Simulation summary

At the r2SCAN meta-GGA level, RbKPt2O4 in Amm2 shows a K quadrupolar coupling constant CQ (absolute value) of 1.59 MHz and a highest nuclear quadrupole resonance frequency of potassium of 0.800 MHz.
According to HSE06 hybrid DFT, BaSe₃ (barium triselenide) in P2₁2₁2, no. 18 has a calculated bandgap of 1.2 eV. Measurements on BaSe3 (P-421m) find a band gap of 1.6 eV (powder, optical absorption edge).